First-principles data

crystal, space group, system, functional, remark, result, expt.
Bi(011̄2) contact to monolayer MoTe₂, -, -, r²SCAN+rVV10, -, unrelaxed work of separation W_sep 0.356 J/m2; interfacial spacing 3.72 angstrom; contact work function 4.15 eV; E_vac(with sheet) − E_vac(without sheet) 0.0379 eV, -
C₁₁H₁₄N₄O₉Zn, "P1̄, triclinic", -, r²SCAN+rVV10, -, average Bader volume per Zn atom 10.4 Å³; average Bader volume per C atom 8.1 Å³; average Bader volume per O atom 17.1 Å³; average Bader volume per N atom 14.9 Å³; average Bader volume per H atom 3.1 Å³, -
NbCrSi₃C₅, "P3m1, trigonal", -, SevenNet-l3i5 (machine-learned potential), -, Hill-averaged shear modulus GH 71.16 GPa; polycrystalline Young's modulus (Hill) 188.4 GPa; elastic stiffness coefficient c11 302.8 GPa; elastic stiffness coefficient c12 114.7 GPa; elastic stiffness coefficient c13 117.0 GPa; elastic stiffness coefficient c33 303.0 GPa, -
BaMn₂(P₂O₇)₂, "P1̄, triclinic", at 600 K, r²SCAN+U, -, upper cut-off frequency enclosing 50% of the integrated spectral thermal conductivity κ(ω) for 100 nm grains 85 1/cm; upper cut-off frequency enclosing 90% of the integrated spectral thermal conductivity κ(ω) for 100 nm grains 507 1/cm, -
MgNi3B, Pm-3m, -, HSE, doubtful: it includes the strain energy of another functional's geometry, ΔEf -0.25 eV per atom, -
Ga4Sb3As, P3m1, -, r²SCAN, -, cell volume per atom 27.3 A^3/atom, -
YBi(AsO₄)₂, "I4̄m2, tetragonal", CB electrons, r²SCAN+SOC, -, thermoelectric power at 300 K and a carrier density of 1e+18 cm⁻³ -534 uV/K; thermoelectric power at 300 K and a carrier density of 1e+19 cm⁻³ -338 uV/K; thermoelectric power at 300 K and a carrier density of 1e+20 cm⁻³ -158 uV/K; thermoelectric power at 300 K and a carrier density of 1e+21 cm⁻³ -38 uV/K, -
Zr₃Ti₂Co₃, "Cmcm, orthorhombic", -, r²SCAN+SOC, -, orbital magnetic moment of titanium with spins along the a axis 0.002 μ_B, -
YPt2Ge2, I4/mmm, -, AM05, doubtful: it includes the strain energy of another functional's geometry, ΔEf -0.83 eV per atom, -
KLi₂AcBi₂, "P3̄m1, trigonal", "(112̄0) slab, 4.9 Å film", GGA-PBEsol, -, valence band maximum below the vacuum level 3.38 eV, -
AcCrPuO₆, "P3̄1c, trigonal", -, r²SCAN, -, hole effective mass in the ab plane 7.7 m₀; c-axis hole effective mass 5.4 m₀, -
Cu₂CdSiTe₂S₂, "Fmm2, orthorhombic", -, HSE06+SOC, -, "Sa (undoped, 900 K) -28 uV/K; Sb (undoped, 600 K) -823 uV/K; Sb (undoped, 900 K) -602 uV/K; undoped c-axis Seebeck coefficient at 600 K -919 uV/K; undoped c-axis Seebeck coefficient at 900 K -648 uV/K", -
Ca₃Ni₈Ga, "R3m, rhombohedral", -, r²SCAN, -, DOS at EF 0.55 per eV per atom, -
Y₃In₅O₁₂, "Ia3̄d, cubic", -, r²SCAN, without LO-TO splitting, highest Γ-point phonon frequency 686 1/cm, -
BaIr₆Al₁₂, "R3̄m, rhombohedral", -, r²SCAN, -, "resistivity × MFP, worst axis 28.1 ×10⁻¹⁶ Ω m²", -
Mg6HfS8, Fm-3m, -, r²SCAN, -, valence-band Fröhlich constant 2.56; h⁺ polaron binding energy 123 meV; average LO phonon energy 46 meV, -
spinel CdAl₂S₄, -, -, HSE, -, calculated minimum direct band gap 3.54 eV; calculated E_gap with SO coupling 3.49 eV, "CdAl2S4 (I-4): band gap = 3.94 eV (single crystal, 85 K, transmittance and reflectance); CdAl2S4 (tetragonal, I-4): band gap = 4.2 eV (approximate)"
Ba₃BiN, "P6₃/mmc, hexagonal", -, r²SCAN+rVV10, -, energy above the convex hull 0.0 meV per atom; E_coh per atom 3.89 eV per atom; volumetric mass density 6.30 g/cm3; energy of formation including the spin-orbit interaction -1.075 eV per atom, -
NaCa2C3H, P4/mbm, -, r²SCAN, -, ab-plane effective electron mass 1.8 m₀; me*[001] 0.49 m₀, -
PtSiSb, Pbca, "Sb vacancy, in the growth that favours it most", r²SCAN with HSE06 band edges, -, ΔHf (EF = E_VBM + Eg/2) 2.78 eV, -
Mg₃NF₃, "Pm3̄m, cubic", "(210) slab, top layer half a layer of MgF₂, then Mg₂NF", r²SCAN, -, position of filled surface states above the valence band edge 1.24 eV; depth of empty surface states below the conduction band minimum 0.92 eV; isotropic part of the surface stress tensor (positive for tension) 0.3 N/m, -
ScAgSSe, "Cm, monoclinic", "-3% biaxial strain in the (010) plane, other dimensions held", r²SCAN, without LO-TO splitting, highest Γ-point phonon frequency 327 1/cm, -
LaMgPd₂In₄, "Amm2, orthorhombic", -, r²SCAN, -, modulus of rigidity (G) 29.3 GPa; elastic modulus (E) 78.1 GPa; Poisson's ratio 0.33; volumetric mass density 7.74 g/cm3; bulk modulus (K) 77.4 GPa; AU 1.1, -
Ca₅Ga₆O₁₄, "Cm, monoclinic", -, r²SCAN, -, cell volume per atom 13.6 A^3/atom, -
TlLaS₂, "R3̄m, rhombohedral", -, r²SCAN+rVV10, -, cell volume per atom 28.8 A^3/atom, -
NiSO₄, "Cmcm, orthorhombic", "(112) slab, top layer O, then O and O", r²SCAN+U, -, position of filled surface states above the valence band edge 0.43 eV; depth of empty surface states below the conduction band minimum 0.78 eV; isotropic part of the surface stress tensor (positive for tension) 0.9 N/m, -
SrCoN₃, "C2/m, monoclinic", -, r²SCAN, -, B0 52 GPa, -
La₂CuTiSe₅, "Cmc2₁, orthorhombic", -, r²SCAN, -, CBM effective mass 1.90 m₀, -
SrRh₂Sb₂, "I4/mmm, tetragonal", -, r²SCAN, -, N(EF) with SOC 0.65 per eV per atom, -
LiClF₂, "R3̄m, rhombohedral", -, r²SCAN, -, volumetric mass density 2.480 g/cm3; average nearest-neighbor distance ⟨dNN⟩ 1.951 angstrom; a 3.323 angstrom; mean distance between the lithium site and the 6 closest atoms 2.129 angstrom, -
V₄Al₅, "C2/m, monoclinic", -, r²SCAN, -, magnetic moment per atom 0.00 Bohr magnetons per atom, -
Hf₂Ni₃Zn₂, "R3̄m, rhombohedral", -, r²SCAN, -, total spin mag. moment incl. SO coupling 0.38 μB per formula unit, -